Computed values

L12 CuAu3 (111) covered by tetragonal NbTe4 (100) by r2SCAN+rVV10 => work of separation 0.928 J/m², shortest distance across 2.54 Å, contact potential -0.481 eV
Na2ThPuN4 (P2/m) by DFT-HSE06 => calculated least direct gap 1.59 eV
SrZnB2O5 (C2) by DFT-HSE06 => calculated band gap 5.54 eV
MnIr3 (P6_3/mmc) by DFT-PBEsol (remark: not the ground state) => transverse speed of sound in a polycrystal 2.903 km/s, elastic Debye temperature 406.0 K
CuCd2GaTe4 (I-42m) by r2SCAN+rVV10 => shear modulus 19 GPa, Young's modulus 50 GPa
Ag4SiO4 (P42/n), electrons by r2SCAN with spin–orbit coupling (remark: The undoped crystal's own electrons and holes change the coefficient by 10 μV/K or more up to 10¹⁸ per cm³ at 900 K, and the second set's often at heavier doping and lower temperature too. Those values hang on the gap, and on giving electrons and holes the same relaxation time. r2SCAN usually makes a gap too narrow. HSE06 gives these bands a gap of 1.84 eV) => Seebeck coefficient at 300 K (doping 1e+18 per cm³) -474 μV/K, Seebeck coefficient at 300 K (doping 1e+19 per cm³) -279 μV/K, Seebeck coefficient at 300 K (doping 1e+20 per cm³) -110 μV/K, Seebeck coefficient at 300 K (doping 1e+21 per cm³) -29 μV/K
MgNi2H3 (Cmce) by DFT-r2SCAN => bulk modulus 127 GPa
Nd3CuSiS7 (P6_3) by DFT-HSE06 (remark: 4f levels left out) => calculated band gap 2.51 eV
Li2IrIn (F-43m) by PBEsol with spin–orbit coupling => plasma energy 5.7 eV, root mean square Fermi speed 0.75 ×10⁶ m/s, states of both spins at Fermi level 0.33 per eV per atom, electron phonon coupling lambda 0.27, transport electron phonon coupling 0.27, phonon energy below which half of the transport coupling lies 8.3 meV
Na2LiSnBr6 (R3) by r2SCAN+rVV10 => formation energy -1.32 eV/atom
Ba3Fe2NbO9 (P-3m1) by DFT-r2SCAN => mean spins with what they induce (Fe) 4.48 μB
V7Al45 (C2/m) by DFT-r2SCAN => shear modulus 71.8 GPa, Young's modulus 176 GPa, Poisson ratio 0.22, density 3.17 g/cm³, hydrostatic bulk modulus 105 GPa, universal anisotropy index 0.05; vs experimental value: density 3.099 g/cm³ (X-ray)
Pd7Ge4 (Imm2) by DFT-r2SCAN => density 10.12 g/cm³, mean distance to the nearest neighbour 2.478 Å, lattice constant a 3.832 Å, lattice constant b 11.97 Å, lattice constant c 7.407 Å, mean distance from the Pd site to its first shell of neighbours 2.854 Å
Sr3SnSe4 (Pmm2) by HSE06 with spin–orbit coupling => undoped conductivity over relaxation time (a, 600 K) 0.00055 ×10¹⁸ per Ω m s, undoped conductivity over relaxation time (a, 900 K) 0.022 ×10¹⁸ per Ω m s, undoped conductivity over relaxation time (b, 600 K) 3.5e-06 ×10¹⁸ per Ω m s, undoped conductivity over relaxation time (b, 900 K) 0.00010 ×10¹⁸ per Ω m s, undoped conductivity over relaxation time (c, 600 K) 0.00060 ×10¹⁸ per Ω m s, undoped conductivity over relaxation time (c, 900 K) 0.023 ×10¹⁸ per Ω m s
TlGd(CO3)2 (C2/c) by r2SCAN shifted to the HSE06 gap => refractive index at 589 nm (at 20° from c) 1.72, refractive index at 589 nm (along b) 1.81, refractive index at 589 nm (at 42° from a) 1.85
TaPdPt4 (C2/m) by DFT-r2SCAN => field gradient Vzz (Ta) 10.5 ×10²¹ V/m², field gradient's asymmetry (Ta) 0.40, quadrupole coupling size (Ta) 803 MHz, highest NQR line (Ta) 169 MHz, field gradient Vzz (Pd) 7.97 ×10²¹ V/m²
La9BiP6S2 (P-3m1), (01-16) slab by DFT-r2SCAN => surface energy 0.64 J/m2
CoRh2Zn (P4/mmm) by DFT-r2SCAN => formation energy -0.22 eV/atom
Ba2TeF2 (I4/mmm), (101) surface, ending in half a plane of Te over F, from the bulk band edges by DFT-HSE06 => surface ionization energy 5.50 eV
CdIn4P4Se (R3m) by PET-MAD-S 1.6 (machine-learned potential) => formation energy -0.44 eV/atom
YbRe2O8 (P-3m1) by r2SCAN+rVV10 shifted to the HSE06 gap => refractive index at 589 nm (across c) 0.24, refractive index at 589 nm (along c) 1.49
orthorhombic CaTiO3 by DFT-r2SCAN => field gradient Vzz (Ca) -2.02 ×10²¹ V/m², field gradient's asymmetry (Ca) 0.45, quadrupole coupling size (Ca) 1.99 MHz, highest NQR line (Ca) 0.418 MHz, field gradient Vzz (Ti) -0.55 ×10²¹ V/m², field gradient's asymmetry (Ti) 0.82; vs experimental value: field gradient asymmetry 0.75 (for Ca, by solid-state nuclear magnetic resonance, on a powder), quadrupole coupling 2.09 MHz (for Ca, for ⁴³Ca, by solid-state nuclear magnetic resonance, on a powder)
UMoB4 (Cmmm) by DFT-r2SCAN => volume 10.6 Å³/atom
BiSbSe4 (P1) by r2SCAN+rVV10 => density 6.28 g/cm³, energy above competing phases 36 meV/atom, cohesive energy 2.96 eV/atom
YGe2NbO8 (I-4m2) by DFT-PBEsol => volume 11.9 Å³/atom
Zn2PCl (I-42d) by DFT-r2SCAN => electron density of states mass 0.22 m_e, effective density of conduction states at 300 K 2.6e+18 per cm³, distance to the next conduction band 0.89 eV, hole mass 1.0 m_e, hole density of states mass 3.2 m_e, effective density of valence states at 300 K 1.4e+20 per cm³
Ti2FeSi2 (C2/m), (20-1) surface, ending in Ti over Si, Ti and Si by DFT-r2SCAN => surface energy 1.68 J/m2
zircon-type ZrSiO4, Y-for-Zr substitution neighboring H in an interstitial position (Y(Zr)–H(i)) by DFT-HSE06 => net spin moment (charge 0) 0 μB, net spin moment (charge -2) 0 μB
magnesiotaaffeite-2N'2S (Mg3BeAl8O16), at 600 kelvin by DFT-r2SCAN => frequency below which heat is carried in 100 nm grains (50%) 143 cm-1, frequency below which heat is carried in 100 nm grains (90%) 267 cm-1
ZrVGe (I4/mmm) by DFT-r2SCAN => states at the Fermi level 0.34 per eV per atom
Sc5ZrAu4 (P4/mmm) by HISS => density of states within about 0.2 eV of the Fermi level 0.535 states/eV per atom
SnGeO4 (Cmmm) by DFT-r2SCAN => electron Frohlich coupling 1.04, electron polaron binding 81 meV, electron polaron mass 0.27 m_e, hole Frohlich coupling 2.61, hole polaron binding 210 meV, hole polaron mass 2.5 m_e